Simulation summary

RhAs in P6₃/mmc by LDA => mean atomic volume 15.6 Å3/atom [experiment: RhAs (Pnma): volume 15.09 Å³/atom (diffraction)]
Ti₂VMoC₄ in R3m by r2SCAN+SOC => DOS within ~0.2 eV of E_F 0.444 states/eV per atom
8H-SiC in P6₃mc, iron at the silicon position by the study of a defect (r2SCAN, against HSE06's band edges) => E_form (mid-gap Fermi level, growth conditions favoring the defect) 3.25 eV
Mg₃Rh₂Pt in P4/mmm by r2SCAN => mean atomic volume 14.9 Å3/atom
YScAs in P4/nmm by r2SCAN => modulus of rigidity 58.3 GPa, Young's modulus (Y) 142 GPa, Poisson's ratio σ 0.22, ρ 5.19 g cm⁻³, bulk modulus B 82.9 GPa, universal anisotropy index A^U 0.14
C₁₃H₁₃ClFNO₆ in P2₁ by r2SCAN+rVV10 => mean atoms-in-molecules (AIM) charge on C 0.39 e, mean atoms-in-molecules (AIM) charge on H 0.09 e, mean atoms-in-molecules (AIM) charge on O -0.95 e, mean atoms-in-molecules (AIM) charge on N 0.44 e, mean atoms-in-molecules (AIM) charge on Cl -0.24 e, mean atoms-in-molecules (AIM) charge on F -0.67 e
aluminum titanium lanthanum oxide glass (Ti/(Al+Ti+La) = 0.19, La/(Al+Ti+La) = 0.16) by r2SCAN+rVV10 (remark: a learned potential made the glass; this method failed its lab check; its conductivities tend to be low) => Allen-Feldman thermal conductivity at room temperature 1.09 W/(m·K), thermal diffusivity α at room temperature 0.457 mm²/s
PdSnSe in P2₁3 by r2SCAN => E_form of the lowest-energy stoichiometric antisite pair 2.56 eV
Ga₈Sb₃Se₈ in P3̄ by HSE06 => computed VBM–CBM gap 1.07 eV
Sc2Pt2Bi in P4/mbm by r2SCAN => shortest Sc–Pt distance 2.80 angstrom, shortest Pt–Bi distance 3.04 angstrom
Ag2Fe(BO3)2 in P-1 by r2SCAN+U => modulus of rigidity 42.6 GPa, Young's modulus (Y) 115 GPa, Poisson's ratio σ 0.35, ρ 5.47 g cm⁻³, bulk modulus B 110 GPa, universal anisotropy index A^U 2.7
CsBa2ReO6 in R-3 by r2SCAN => m_h* (ab plane) 2.6 mₑ, hole effective mass along the c axis 4.1 mₑ
HgZn₄Te₅ in R3m, under 0.5 GPa pressure by DD-r2SCANH+SOC => computed minimum direct band gap 1.181 eV
UN in Fm3̄m by PET-OMat (a learned potential that was trained on PBE), at its own relaxed structure and not DFT's => E_form -1.34 eV atom⁻¹ [experiment: formation enthalpy -290 kJ/mol, or -1.5028 eV/atom (298.15 K)]
Mn₃Cr₂Ti(PO₄)₆ in P1 by r2SCAN+U => effective electron mass at 3° to the [111̄] direction 0.97 mₑ, effective electron mass at 4° to the c direction 3.0 mₑ, effective electron mass at 5° to the [11̄0] direction 4.1 mₑ
TiW₄B₆ in Cmmm by r2SCAN => Ti 3d partial density of states at the Fermi level per eV per Ti atom 0.63, W 5d partial density of states at the Fermi level per eV per W atom 0.59, B 2p partial density of states at the Fermi level per eV per B atom 0.084
BaAg2GeS4 in I-42m by HSE06 => computed lowest direct bandgap 2.23 eV, ρ 4.81 g cm⁻³, energy relative to competing phases -44 meV/atom [experiment: density 4.898 g/cm³ (tetragonal, calculated from X-ray cell)]
Ce₂Cu₅Zn₂ in R3̄m by r2SCAN => average QTAIM atomic volume of Ce 20.7 Å^3, average QTAIM atomic volume of Cu 15.1 Å^3, average QTAIM atomic volume of Zn 15.8 Å^3
ScNiC₂ in P4/nmm by r2SCAN => superconducting critical temperature T_c at μ* = 0.10 3.4 K, superconducting critical temperature T_c at μ* = 0.16 0.96 K
LiLaPdGe₂ in I4̄m2 by r2SCAN => La 5d partial density of states at the Fermi level per eV per La atom 0.62, La 4f partial density of states at the Fermi level per eV per La atom 0.086, Pd 4d partial density of states at the Fermi level per eV per Pd atom 0.25, Ge 4s partial density of states at the Fermi level per eV per Ge atom 0.036, Ge 4p partial density of states at the Fermi level per eV per Ge atom 0.43
Cs₂KRhCl₆ in Fm3̄m by PET-MAD-S 1.6 (machine-learned potential) => lowest optical phonon frequency at Γ (imaginary shown as negative) 36.09 1/cm
K₂Ag₂MgCl₆ in R3̄m by r2SCAN+rVV10 => energy above the convex hull 125 meV/atom, atomization energy per atom 3.20 eV atom⁻¹, ρ 2.91 g cm⁻³
BAl₂P₂As in P3m1 by PET-MAD-S 1.6+D3(BJ) (machine-learned potential) => mean atomic volume 18.1 Å3/atom
Sc₄RhZnGa₂ in R3̄m by r2SCAN => bare intraband plasma frequency ħω_p 3.59 eV, smallest principal Drude plasma energy ħω_p 3.51 eV, lowest plasmon frequency 13.57 eV, solar absorptivity of the opaque material 47 %, VLT (10 nm film) 30 %, width of the photon-energy range with hyperbolic dispersion 0.00 eV